Calculated properties

MgPtO3 (R3c) / r²SCAN / modulus of rigidity: 95 GPa / E: 247 GPa
BaRuCdH6 (Cm) / rev-vdW-DF2 (remark: doubtful) / hole effective mass m_h* harmonically averaged over directions: 1.721 m₀
InSbS3 (Pnma), N on the S site (NS), Wyckoff 4c, x = 0.31, y = 0.25, z = 0.21 / HSE / charge-state transition level (+3/−1) referenced to the VBM: 0.81 eV / charge-state transition level (+3/−1) under the CBM: 1.33 eV
Mg4La5Al (P4/mmm), neutral Al-on-Mg antisite defect (AlMg) (14-fold site), calculated in a cell of 40 atoms / OFR2 / DOS near E_F (about ±0.4 eV): 0.981 states/eV per atom
PbSe (110) on an InAs (110) substrate / r2SCAN+rVV10 with HSE06 band edges / band offset VBM(PbSe) − VBM(InAs): 0.101 eV
CdSnSbP (Cc), electrons / HSE06 + spin-orbit coupling / maximum power factor divided by relaxation time at 600 K with a Seebeck coefficient magnitude of at least 100 μV/K: 2.4 ×10¹⁰ W/(m K² s)
AgPt (P4/nmm), (2,2) superlattice / HSE / DOS near E_F (about ±0.4 eV): 0.512 states/eV per atom
CaAgBiSe3 (P2_1/m) / r2SCAN+rVV10 / average net Bader charge per Ag atom: 0.16 e / average net Bader charge per Ca atom: 1.52 e / average net Bader charge per Bi atom: 1.18 e / average net Bader charge per Se atom: -0.96 e
CuGa2 (I4/mcm) / r²SCAN / Cu-site V_zz: -2.71 ×10²¹ V/m² / (V_xx − V_yy)/V_zz at the Cu site: 0.00 / Cu NQCC (absolute value): 14.4 MHz / highest nuclear quadrupole resonance frequency of copper: 7.20 MHz / Ga-site V_zz: -3.25 ×10²¹ V/m² / (V_xx − V_yy)/V_zz at the Ga site: 0.66
KSi2P3(11-1) surface (C2/c), terminated by Si over 2 P and 2 P / r²SCAN / shift of the outer Si atoms toward the vacuum, relative to the slab midplane: -0.65 angstrom
Sc2S(100) surface (P4/nmm), 10.8 Å thick / GGA-PBEsol / workfunction: 3.18 eV
SrBi2Ta2O9 (Aea2) / r²SCAN / density: 8.61 g cm⁻³ [expt.: SrBi2Ta2O9 (orthorhombic layered perovskite, Cmc21): density 8.785 g/cm³ (theoretical density from lattice constants)]
BaRhAgSn2 (I-4m2) / r²SCAN / Sn-site V_zz: 12.3 ×10²¹ V/m² / (V_xx − V_yy)/V_zz at the Sn site: 0.61
K2NiP2 (Cmcm) / r²SCAN / volume per atom: 24.4 A^3/atom [expt.: volume 24.76 Å³/atom (diffraction)]
Gd3Ni8Al (P6_3/mmc) / r²SCAN / PDOS(E_F) of gadolinium 5d orbitals per eV per atom of Gd: 0.39 / PDOS(E_F) of gadolinium 4f orbitals per eV per atom of Gd: 0.020 / PDOS(E_F) of nickel 3d orbitals per eV per atom of Ni: 0.84 / PDOS(E_F) of aluminum 3p orbitals per eV per atom of Al: 0.33
Pb2O3 (P2_1/c), hole transport / r2SCAN + spin-orbit coupling (remark: The undoped crystal's own electrons and holes change the coefficient by 10 μV/K or more up to 10¹⁸ per cm³ at 900 K, and the second set's often at heavier doping and lower temperature too. Those values hang on the gap, and on giving electrons and holes the same relaxation time. r2SCAN usually makes a gap too narrow. HSE06 gives these bands a gap of 1.97 eV) / (S²σ/τ)_max at room temperature: 12 ×10¹⁰ W/(m K² s) / (S²σ/τ)_max at T = 600 K: 21 ×10¹⁰ W/(m K² s) / (S²σ/τ)_max at T = 900 K: 25 ×10¹⁰ W/(m K² s)
MgTi2S4 (C2/m) / r²SCAN / elastic stiffness constant C44: 52.9 GPa / elastic stiffness constant C55: 49.1 GPa / elastic stiffness constant C66: 32.3 GPa / elastic stiffness constant C15: -1.6 GPa / elastic stiffness constant C25: 1.6 GPa / elastic stiffness constant C35: -4.8 GPa
GeSi5 (I-4m2), -2% uniaxial strain along [110] / GGA-PBEsol / lowest optical phonon frequency at Γ (imaginary shown as negative): 103.9 1/cm / lattice thermal conductivity (κ_xx + κ_yy + κ_zz)/3 at room temperature: 54.31 W m-1 K-1 / lattice thermal conductivity perpendicular to the c axis at room temperature: 59.55 W m-1 K-1 / average κ_L at room temperature (isotopically pure): 59.24 W m-1 K-1
Cu2MgSnTe4 (I-42m) / r2SCAN + spin-orbit coupling (remark: The undoped crystal's own electrons and holes change the coefficient by 10 μV/K or more up to 10¹⁹ per cm³ at 600 K and up to 10²⁰ at 900 K, and the second set's often at heavier doping and lower temperature too. Those values, of which some even have their sign reversed, hang on the gap, and on giving electrons and holes the same relaxation time. r2SCAN usually makes a gap too narrow. HSE06 gives these bands a gap of 0.75 eV) / thermoelectric power of the undoped crystal parallel to the a axis at room temperature: -199 μV/K / thermoelectric power of the undoped crystal parallel to the a axis at 600 K: -106 μV/K / thermoelectric power of the undoped crystal parallel to the a axis at 900 K: -62 μV/K / intrinsic S_cc(300 K): -131 μV/K / intrinsic S_cc(600 K): -13 μV/K / intrinsic S_cc(900 K): 57 μV/K
CoRhIr2 (I4/mmm) / r²SCAN / calculated energy gap including spin-orbit interaction: 0.00 eV
Ti5Fe4Cu (P4/mmm) / r²SCAN / heat of formation: -0.19 eV/atom
NpIBrF (R3m), 237Np Mössbauer effect / r2SCAN+rVV10 / Np isomer shift δ (vs. NpAl2): 34 mm/s
Na5Sn2 (R-3m) / r²SCAN / K_0: 21 GPa
K3InPa2Te6 (C2/m) / HSE / calculated energy band gap: 0.83 eV